- RbGa3(SeO3)2F6 (space group P63mc, #186), 300 K: r²SCAN lattice thermal conductivity 1.4 W/(m K), isotopically pure lattice thermal conductivity 1.4 W/(m K), lattice thermal conductivity in 100 nm grains 1.2 W/(m K), lattice thermal diffusivity 0.61 mm²/s, isochoric heat capacity 2.25 MJ/(m³ K), heat capacity weighted anharmonic linewidth percent of frequency 3.4
- TcAl6 (111) surface (space group Cmcm, #63), top layer Al, then Al and 2 Al: r²SCAN work function 4.3 eV
- CuAsP (space group P21/c, #14): r²SCAN electron Frohlich coupling 0.023, electron polaron binding 0.47 meV, electron polaron mass 0.33 m_e, mean longitudinal polar phonon 20 meV
- Mg3Cu2Zn (space group P4/mmm, #123): r²SCAN bulk modulus 70 GPa
- Ca3SiO (space group Imma, #74): r²SCAN (remark: has imaginary modes) most imaginary phonon frequency -15 cm-1, highest phonon frequency 434 cm-1, highest longitudinal phonon frequency at gamma 396 cm-1
- Ag2ZnSnTe3Se (space group Cm): r2SCAN+rVV10 free path beyond which half of the heat is carried at 300 K by the Boltzmann equation in r2SCAN 16.9 nm, share of the heat-carrying phonons' scattering that is by four-phonon collisions in r2SCAN with dispersion forces at 300 K 28.5 %
- Pd2Ag (space group I4/mmm, #139): r²SCAN shear modulus 51.4 GPa, Young's modulus 139 GPa, Poisson ratio 0.35, density 11.4 g/cm³, hydrostatic bulk modulus 154 GPa, universal anisotropy index 1.2
- CuOF2 (space group C2/m, #12): HSE06 calculated least direct gap 3.80 eV
- La2CoAg (space group Amm2, #38): r²SCAN mean Bader charge (La) 1.16 e, mean Bader charge (Co) -1.14 e, mean Bader charge (Ag) -1.18 e
- ScNb5C6 (space group C2/m, #12): r²SCAN mean Bader charge (Sc) 1.71 e, mean Bader charge (Nb) 1.87 e, mean Bader charge (C) -1.84 e
- RbLiMoO4 (space group Cc, #9), electron carriers: r2SCAN with spin–orbit coupling (remark: The electrons are so heavy that they may hop rather than move in bands, which the calculation assumes) Seebeck coefficient at 300 K (doping 1e+18 per cm³) -768 μV/K, Seebeck coefficient at 300 K (doping 1e+19 per cm³) -569 μV/K, Seebeck coefficient at 300 K (doping 1e+20 per cm³) -371 μV/K, Seebeck coefficient at 300 K (doping 1e+21 per cm³) -170 μV/K
- Mn2Rh3Pt3 (space group Pmmm, #47): r²SCAN states at Fermi level with spin-orbit coupling 0.70 per eV per atom, cohesive energy with spin-orbit coupling 5.10 eV/atom
- RbCaSb (space group P4/nmm, #129): r2SCAN and r2SCAN+rVV10 highest polar longitudinal frequency 199 cm-1
- RhAs2 (space group P21/c, #14): r²SCAN elastic constant (C44) 83.0 GPa, elastic constant (C55) 75.8 GPa, elastic constant (C66) 102 GPa, elastic constant (C15) 14.2 GPa, elastic constant (C25) -15.1 GPa, elastic constant (C35) -35.9 GPa
- LiMgBi (space group R-3m, #166): r²SCAN lowest optical phonon at the zone centre (negative if imaginary) 44.33 cm⁻¹
- KCu4As2 (space group R-3m, #166): r²SCAN (remark: metallic, and in good metals electrons carry most of the heat) bulk over shear modulus 2.77, longitudinal sound speed 3.93 km/s, transverse sound speed 1.94 km/s, mean sound speed 2.18 km/s, Debye temperature 248 K, minimum lattice thermal conductivity 0.64 W/(m K)
- AuBiOS (space group Cmme, #67), point defect H_i^{0}, 32-atom host supercell: LDA density of states within about 0.4 eV of the Fermi level 0.101 states/eV per atom
- Ba3GaGe3 (space group Imm2, #44): r²SCAN electrons per atom (filled shells, Ba 5p) 6.0, band centre from the Fermi level (filled shells, Ba 5p) -14.13 eV, electrons per atom (filled shells, Ga 4s) 1.2, band centre from the Fermi level (filled shells, Ga 4s) -6.77 eV, electrons per atom (filled shells, Ga 4p) 2.5, band centre from the Fermi level (filled shells, Ga 4p) -3.20 eV
- RbInAsH (space group P63mc, #186): r²SCAN elastic constant C13 15.42 GPa, elastic constant C33 37.89 GPa, elastic constant C44 19.67 GPa, Poisson's ratio (Hill average) 0.234, longitudinal speed of sound in a polycrystal 3.593 km/s, transverse speed of sound in a polycrystal 2.116 km/s
- Hf2IrPtCu2Al2 (space group P4mm, #99): PET-MAD-S 1.6 (machine-learned potential) energy relative to the P-4m2 order 92.82 meV/atom
- CuAg14Ge (space group Amm2, #38): r²SCAN calculated band gap 0.0 eV
- Hg2OCl (space group C2/c, #15), free holes: r2SCAN with spin–orbit coupling highest power factor over relaxation time (300 K) 14 ×10¹⁰ W/(m K² s), highest power factor over relaxation time (600 K) 24 ×10¹⁰ W/(m K² s), highest power factor over relaxation time (900 K) 29 ×10¹⁰ W/(m K² s)
- Pb2Te3 (space group C2/c, #15): r2SCAN+rVV10 distance to the next valence band 0.00 eV
- NaNpO2(CO3) (space group Pmn21, #31): r2SCAN and HSE06 (remark: signs depend on the cell's orientation) piezoelectric stress coefficient (e15) -0.41 C/m², piezoelectric stress coefficient (e24) 0.18 C/m², piezoelectric stress coefficient (e31) -0.06 C/m², piezoelectric stress coefficient (e32) 0.09 C/m², piezoelectric stress coefficient (e33) -0.06 C/m²
- SrLaAu4Sn4 (space group P4mm, #99), (1+1) SL: PET-MAD-S 1.6 (machine-learned potential) formation energy -0.6 eV per atom
- VO2 (space group Pbca, #61): HSE06 electronic permittivity 6.53, refractive index 2.55, birefringence 0.231, reflectance below the gap 0.191, electronic polarisability 4.76 Å³ per formula unit; vs observed: VO2 (P21/c): electronic permittivity = 12 (295 K, infrared micro-transmission), refractive index = 2.76 (at 3400 nm)
- Ga0.111In0.889Sb (space group F-43m), random alloy: HSE06 calculated band gap 0.4 eV
- Ba3Hf2Se7 (space group Cmmm, #65): r2SCAN with spin–orbit coupling valence spin splitting 0.00 meV, valence spin splitting coefficient α 0.00 eV Å, conduction spin splitting 0.00 meV, conduction spin splitting coefficient α 0.00 eV Å
- LaNi4Zn8 (space group I4/mmm, #139): r²SCAN states at the Fermi level 0.61 per eV per atom
- NaAlMo2O8 (space group C2/c): r²SCAN electron effective mass 4.30 electron masses
- CdZnSSe (space group P63mc, #186), (10-10) in-plane biaxial strain of -1%: PET-OMAD-S+D3(BJ) (machine-learned potential) energy relative to the unstrained cell 1.365 meV/atom, mean in-plane stress, positive in tension -0.946 GPa
- IrAl6Ge2 (space group P-62m, #189): r²SCAN electrons per atom (filled shells, Ir 5d) 8.2, band centre from the Fermi level (filled shells, Ir 5d) -4.00 eV, electrons per atom (filled shells, Al 3p) 1.9, band centre from the Fermi level (filled shells, Al 3p) -4.92 eV, electrons per atom (filled shells, Ge 4s) 1.3, band centre from the Fermi level (filled shells, Ge 4s) -8.97 eV